DFT results

| Compound | Symmetry | System | Method | Remark | Result | experiment |
|---|---|---|---|---|---|---|
| Nb<sub>2</sub>B (niobium boride) | Cmcm | - | r²SCAN | - | density 7.96 g/cm³; energy above competing phases 49 meV/atom; cohesive energy 6.90 eV/atom; states at Fermi level 0.60 per eV per atom | - |
| rhombohedral double perovskite Ba<sub>2</sub>BiTaO<sub>6</sub> | - | - | PBE | - | computed band gap 2.5 eV | Ba2BiTaO6 (R-3): band gap = 3.2 eV (film, 40 nm, optical absorption) |
| FeSe<sub>2</sub> (iron selenide) | Pnnm | on the lattice of FeTe2 | PBEsol | doubtful | density of states within about 0.2 eV of the Fermi level 1.200 states/eV per atom | - |
| CoH (cobalt hydride) | P6<sub>3</sub>mc | - | r²SCAN | - | largest atomic moment 1.51 μB; magnetisation 1.35 T; size of the spin polarisation at Fermi level 64 %; lead of parallel spins over the best other order 17 meV per magnetic atom | CoH (Fm-3m): ordered moment = 1.3 μB (powder, for Co) |
| intermetallic RuIrAlCu | P3m1 | - | PBEsol | - | elastic constant C13 139.8 GPa; elastic constant C33 392.2 GPa; elastic constant C44 89.31 GPa; Drude plasma energy (mean over directions) 4.822 eV; Drude plasma energy (in the basal plane) 4.818 eV; Drude plasma energy (along c) 4.829 eV | - |
| TaNbSe<sub>8</sub> (tantalum niobium selenide) | P422 | (100) slab, 17.7 Å film | r²SCAN | - | density of states within about 0.2 eV of the Fermi level 0.242 states/eV per atom | - |
| Ga<sub>2</sub>SeS | - | 2D form | PBEsol | - | computed smallest direct gap 2.295 eV | - |
| Al<sub>27</sub>Ga<sub>9</sub>N<sub>36</sub> containing the Ca–O defect complex | - | - | VASP (PBE+U) | - | level above the valence edge 0.5738 eV; barrier to hole capture 0.00107 eV; log10 of the hole capture coefficient -8.01 cm³/s; DLTS peak temperature 309 K | - |
| Na3TaTe4 | P-43m | - | r²SCAN+rVV10 | - | formation energy -0.7 eV/atom | - |
| Ba<sub>2</sub>YTaO<sub>6</sub> (barium yttrium tantalum oxide) | Fm-3m | - | r²SCAN | - | electronic permittivity by r2SCAN 4.26 | - |
| LaMn<sub>2</sub>SiP | I4mm | - | r²SCAN | - | largest atomic moment 3.45 μB; magnetisation 0.00 T; size of the spin polarisation at Fermi level 0.0 %; lead of parallel spins over the best other order -150.7 meV per magnetic atom | - |
| La<sub>2</sub>FeReN<sub>5</sub> (lanthanum iron rhenium nitride) | P4/mmm | - | r²SCAN | - | largest atomic moment 2.10 μB; magnetisation 0.22 T; size of the spin polarisation at Fermi level 54 %; lead of parallel spins over the best other order 118 meV per magnetic atom | - |
| In<sub>2</sub>Ta<sub>3</sub>Cl<sub>9</sub> (indium tantalum chloride) | C2/m | - | r²SCAN+rVV10 | - | density 5.24 g/cm³; energy above competing phases -17 meV/atom; cohesive energy 4.43 eV/atom | - |
| MgZnSe2 | P-4m2 | -0.5% biaxial strain in the (100) plane | PET-MAD-S 1.6 (machine-learned potential) | without LO-TO splitting | highest zone-center phonon 310 cm-1 | - |
| AlBP<sub>2</sub> | R3m | -0.5% biaxial strain in the (11-20) plane | PBE | - | energy relative to the unstrained cell 0.634 meV/atom; mean in-plane stress, positive in tension -1.270 GPa | - |
| intermetallic HfMnRh<sub>2</sub> | P4/mmm | - | r²SCAN | - | largest atomic moment 4.07 μB; magnetisation 0.89 T; size of the spin polarisation at Fermi level 55 %; lead of parallel spins over the best other order 25 meV per magnetic atom | - |
| VNbCN | R3m | - | r²SCAN | - | density of states within about 0.2 eV of the Fermi level 0.412 states/eV per atom; mean Fermi velocity 4.693 10⁵ m/s; Drude plasma energy (mean over directions) 5.105 eV; Drude plasma energy (in the basal plane) 5.663 eV; Drude plasma energy (along c) 3.748 eV; resistivity times mean free path, ρλ (mean over directions) 9.575 10⁻¹⁶ Ω m² | - |
| Ba5Ga5Sn | P-6m2 | - | r²SCAN | - | share of sunlight that a flat surface absorbs 50 %; plasmonic quality −ε1/ε2 at 633 nm 0.00; reflectance at 633 nm 51 %; transmittance of daylight through a film 10 nm thick 26 %; contrast of the reflectance between polarisations at 633 nm 9 points; mean ε2 of the transitions between bands from 800 to 2500 nm 19.5 | - |
| InAlSeS<sub>2</sub> | Cmc2<sub>1</sub> | - | GW (G0W0@r²SCAN) | - | computed band gap 2.9 eV | - |
| InGaS<sub>3</sub> (indium gallium sulfide) | Ama2 | - | r²SCAN+rVV10, averaged at 300 K | - | mean hole mass 0.96 mₑ | - |
| Li2ZnIn2 | R-3m | - | r²SCAN, from the optical spectrum | - | plasma energy of the free electrons 6.25 eV | - |
| Zn<sub>4</sub>TeS<sub>3</sub> | I-42m | - | HSEsol | - | volume 21 Å³/atom | - |
| K3Cu2O4 | Cmcm | - | HSE06 | - | largest atomic moment 0.68 μB; magnetisation 0.00 T; lead of parallel spins over the best other order -6 meV per magnetic atom | - |
| zinc-blende ZnS | F-43m | - | PET-OMAD-S (machine-learned potential) | - | volume 19 Å³/atom | volume = 19.84 Å³/atom (diffraction) |
| HfSiC2 | P3m1 | +1.6% biaxial strain in the (0001) plane | TASK | - | electron effective mass 0.30 m_e | - |
| YPd<sub>3</sub>B<sub>2</sub> (yttrium palladium boride) | P6/mmm | - | r²SCAN | - | formation energy -0.4 eV/atom | - |
| intermetallic RbNa<sub>2</sub>Bi | Pmmn | - | r²SCAN with spin-orbit coupling | - | inversion energy by r2SCAN (negative if inverted) -0.03 eV | - |
| 30% CuI-alloyed CuBr:Li (N_Li = 10^15 cm⁻³, T<sub>growth</sub> = 200 °C, anion share = 1) | - | - | VASP (PBEsol with hybrid band edges) | - | log10 of the holes per cm³ 17.65; log10 of the compensating charge per cm³ 17.87 | - |
| Na3NbO4 | C2 | - | r²SCAN | - | density 3.11 g/cm³; cohesive energy 4.97 eV/atom | Na3NbO4 (cubic): density = 3.83 g/cm³ |
| Ba<sub>3</sub>Mn<sub>9</sub>Sb<sub>2</sub>As<sub>6</sub> | I-4m2 | - | r²SCAN+rVV10 | - | formation energy -0.8 eV/atom | - |
| Ga<sub>2</sub>BP<sub>3</sub> | P3m1 | - | r²SCAN | - | electron effective mass 0.25 m_e | - |
| MnTcO<sub>3</sub> (manganese technetium oxide) | R3c | j: 0.35, double counting: following, kelvin: 600 | PBEsol+DMFT at 600 K with J = 0.35 eV, paramagnetic | - | paramagnet's gap by DMFT 0.6 eV; paramagnet's largest lasting local moment along one axis by DMFT 4.8 μB; largest instantaneous local moment along one axis by DMFT 4.79 μB | - |